Simulation summary

Crystal  Method  Bulk modulus by AFQMC [GPa]  Volume by AFQMC [Å³ per atom]  Correction by AFQMC to the volume [%]  expt.
ringwoodite (dimagnesium silicate)  AFQMC on the volume (with the RPA's size correction)  200  9.38  0.2  bulk modulus 185 GPa (ringwoodite (γ, spinel), 298 K), volume 9.36 Å³/atom (diffraction)